Calculated properties

Formula, Symmetry, experiment, Functional, Result
monoclinic NiYLa, "P21/m, #11", -, r²SCAN, "unscreened Drude plasma frequency ħω_p 2.64 eV; minimum principal-axis bare plasma energy ħω_p,min 2.24 eV; lowest bulk plasmon energy 11.83 eV; plasmonic figure of merit −ε′/ε″ at 633 nm 0.07; solar absorptivity of the opaque material 43 %; light transmittance τv of a 10 nm layer 27 %"
chalcopyrite MgSiN2, I-42d, "MgSiN2 (Pna21): smallest direct gap = 6.35 eV (film, optical transmittance)", DD-RSH-CAM, calculated smallest valence-to-conduction band gap at the same k-point 5.924 eV
tetragonal Rh4MnCa2As3, "P-4m2, #115", -, r²SCAN, calcium 3d density of states at the Fermi energy per eV per calcium atom 0.28; manganese 3d density of states at the Fermi energy per eV per manganese atom 0.20; rhodium 4d density of states at the Fermi energy per eV per rhodium atom 0.49; arsenic 4s density of states at the Fermi energy per eV per arsenic atom 0.022; arsenic 4p density of states at the Fermi energy per eV per arsenic atom 0.43
Na2Te5, C2/m, -, PBEsol, enthalpy of formation -0.36 eV atom⁻¹